TlReO4 in I41/a, tetragonal by r2SCAN+rVV10 -> volumetric mass density 7.18 g/cm3, atomization energy per atom 5.28 eV atom⁻¹ [lab value: TlReO4 (phase not stated): density 6.89 g/cm³]
Sr3Fe2O5Br2 in I4/mmm, +0.5% biaxial strain in the (001) plane by optB88-vdW (remark: not the ground state) -> net magnetization 0.65 μ_B/atom
CrWF6 in Fm-3m, cubic by r2SCAN+U -> net magnetization 0.00 μ_B/atom
La3Ge in Cmcm, orthorhombic by isotropic Eliashberg theory in PBEsol -> superconducting T_c within the isotropic approximation to Eliashberg theory 5.8 K
Li10Mn8Ni9Ge9 in I-4m2, tetragonal, double counting: fixed, kelvin: 600 by PBEsol+DMFT at 600 K with a fixed double counting -> DMFT magnetic-ion character of the band-edge states (lesser of the two edge values, 0 if there is no gap or a broad band defines it) 0.0 %
NiGa in R-3m, rhombohedral by PBEsol -> cell parameter a 4.061 Å, c lattice constant 4.983 Å, volumetric mass density 8.989 g/cm3, average distance from each atom to its closest neighbor 2.487 Å, average distance d_avg from Ni to the 8 nearest atoms 2.488 Å
SmMg4Rh5 in P4/mmm, tetragonal by r²SCAN -> volumetric mass density 7.92 g/cm3, energy relative to competing phases 36 meV per atom, N(E_F) 0.42 per eV per atom
Li3Y4Ir2I6 in Pm by r2SCAN+rVV10 -> heat of formation -1.23 eV atom⁻¹
SrPtGe in P213, cubic by r²SCAN -> volumetric mass density 8.11 g/cm3, energy relative to competing phases -95 meV per atom, atomization energy per atom 4.78 eV atom⁻¹, N(E_F) 0.18 per eV per atom
Al2TeO6 in P-31m by r²SCAN -> calculated E_g (direct) 2.49 eV
D022-TiGa3 by PBE+SOC -> volume per atom 15.9 Å3/atom [lab value: volume 15.67 Å³/atom (diffraction)]
L12 Ni3Ge, pressurized to 12 GPa by PBEsol (remark: doubtful) -> e-ph coupling constant 0.094, electron mean free path at 300 K 12.70 nm
alpha-ThSi2-type LaSi2 by r²SCAN -> ρ × λ parallel to the c axis 14.67 10⁻¹⁶ Ω m²
TiGe2O6 in Cmmm by HSE06 -> calculated E_g 3.02 eV
Pb4Al2O7 in P-3m1, trigonal by HSE06 -> heat of formation -1.79 eV atom⁻¹
AuSn3 in Pm-3m, cubic by PBE -> B_0 60 GPa